DFT results

B1 YN by DFT-HSE06 -> theoretical direct gap E$_g$^dir 1.54 eV [measured: smallest direct gap 1.45 eV (powder, optical absorption edge)]
InB$_3$As$_4$ (P-43m) by r2SCAN+D4 -> minimum optical phonon frequency ω$_{min}$ at the Γ point (imaginary modes negative) 81.10 1/cm
GeSnSSe (R3m) by DFT-r2SCAN (remark: doubtful: it relaxed to a cell whose proportions differ from the given one's by over 8%) -> theoretical maximum gap around the Fermi energy 0.558 eV, theoretical HOMO-LUMO gap 0.558 eV
intermetallic MoRhCo$_2$ (P4/mmm) by DFT-PBEsol -> density of states within about 0.2 eV of the Fermi energy 0.829 states/eV per atom, mean Fermi velocity ⟨v$_F$⟩ 2.862 10⁵ m/s, spin polarisation in the vicinity of the Fermi level 4.13 %, maximum site-projected spin moment 0.357 μ_B
GaBP2 (P-4m2) by DFT-PBEsol (remark: without LO-TO splitting) -> highest optical phonon frequency at Γ 676 1/cm
willemite-II Si$_3$N$_4$ by DFT-PBEsol -> volume 10 Å^3/atom [measured: Si3N4 (P63/m): volume 10.39 Å³/atom (150 K, diffraction)]
Al$_4$P$_3$As (Cm), (010)-oriented surface, 7.8 Å film by DFT-HSE06 -> theoretical smallest direct gap 2.268 eV
SrInN (P4/nmm) by DFT-PBEsol -> theoretical E$_{gap}$ 0.0 eV
Hf$_2$As$_2$S$_7$ (Pm) by DFT-HSE06 -> theoretical direct gap E$_g$^dir 1.43 eV
N$_2$S$_3$O·H$_2$O (P1) by r2SCAN+D4 -> density 2.03 g cm⁻³, formation energy with respect to competing phases 328 meV/atom
MgZnSe$_2$ (magnesium zinc selenide) (R-3m) by DFT-PBEsol -> theoretical E$_{gap}$ 0.3 eV
RbZnP (rubidium zinc phosphide) (P6$_3$/mmc) by HSEsol -> net spin moment 0.0 μ_B/atom
Ba$_2$NpS$_6$ (barium neptunium sulfide) (I-4m2) by DFT-r2SCAN -> density 4.88 g cm⁻³, formation energy with respect to competing phases 19 meV/atom, E$_{coh}$ per atom 4.67 eV per atom
InP (indium phosphide), Na interstitial defect by the study of a defect (r2SCAN, against HSE06's band edges) -> E$_f$(defect) at E$_F$ = (E$_V$ + E$_C$)/2 for the most favorable chemical potentials 0.47 eV
KIO4 (I41/a) by DFT-HSE06 -> theoretical direct gap E$_g$^dir 4.61 eV, density 3.56 g cm⁻³, formation energy with respect to competing phases 95 meV/atom [measured: density 3.618 g/cm³ (tetragonal, H0_4)]
Mn$_2$BiAs (manganese bismuth arsenide) (P-6m2) by DFT-r2SCAN -> density 7.76 g cm⁻³, E$_{coh}$ per atom 3.10 eV per atom, DOS at the Fermi level 0.37 per eV per atom